Hg2STe in R3m was studied in DFT-PBEsol (remark: without LO-TO splitting), where its maximum zone-center phonon frequency (no LO-TO splitting) equals 239 cm-1. Within r2SCAN+rVV10, C26H16N6 in P-1 is found to have an energy above the convex hull of 300 meV per atom, a cohesive energy Ec of 5.42 eV/atom and a D_calc of 1.36 g/cc. Within r2SCAN+rVV10, hexagonal BN(0001) grown on orthorhombic MgB4(100) is found to have an interface separation energy of 0.388 J/m², a minimum atom–atom distance between film and substrate of 2.66 Å and a dipole-induced potential shift at the interface of -0.925 eV. ScGa(BO3)2 in #148 was studied in DFT-r2SCAN, where its elastic stiffness C11 equals 401 GPa, its elastic stiffness C12 equals 147 GPa, its elastic stiffness C13 equals 114 GPa, its elastic stiffness C33 equals 252 GPa, its elastic stiffness C44 equals 88.6 GPa and its elastic stiffness C14 equals 24.2 GPa. Experimentally, Sr2PbO4 (Pbam) has a formation enthalpy of -1565 kJ/mol (powder, 298.15 K, isoperibol solution calorimetry in 6M HCl). strontium lead oxide (Sr2PbO4) in #55 was studied in DFT-r2SCAN, where its formation energy equals -2.27 eV/atom. Within r2SCAN with HSE06 band edges, Al on Ge's site in Ba2MgGe2O7 in P-421m is found to have a zero-phonon energy for electron capture at a centre of charge 0 of 3.98 eV, a dFC (electron capture, initial charge state 0) of 1.00 eV, a mean energy of the phonons coupled to electron capture by a center of charge 0 of 50 meV, a S (Huang–Rhys, lower bound) for e⁻ capture at q = 0 of 19.9 and a photoluminescence peak energy for radiative recombination of a conduction-band electron with the defect in charge state 0 of 2.98 eV. Within SevenNet-0 (machine-learned potential), In4Al3PAs6 in #160 is found to have a bulk modulus of 54 GPa. Ti2IrAl3 intermetallic in #194 was studied in r2SCAN + spin-orbit coupling, where its Ti orbital moment for magnetization along the a axis equals -0.009 μ_B. Within DFT-r2SCAN, an oxygen–yttrium divacancy (VO–VY) in cubic Y2O3 in #206 is found to have a charge-state transition level (2-/-) referenced to the VBM of 3.57 eV and a charge-state transition level (3-/2-) referenced to the VBM of 4.68 eV. A 2D form of At in #64 (3-layer) was studied in rVV10, where its cleavage energy Ecl equals 0.33 J/m². Zr4Ga2CN in #164 was studied in DFT-r2SCAN, where its occupation n_2p per C atom equals 3.3, its DOS-weighted average of E − EF over occupied C 2p states equals -3.18 eV, its occupation n_2p per N atom equals 4.0 and its DOS-weighted average of E − EF over occupied N 2p states equals -5.32 eV. Within DFT-r2SCAN, BiGa2BO6 in #15 is found to have a Ga NQCC (absolute value) of 37.6 MHz, a highest NQR transition frequency for Ga of 18.9 MHz, an electric field gradient Vzz at B of -0.21 ×10²¹ V/m², a η of the EFG at B of 0.43, a B NQCC (absolute value) of 0.206 MHz and a highest NQR transition frequency for B of 0.106 MHz.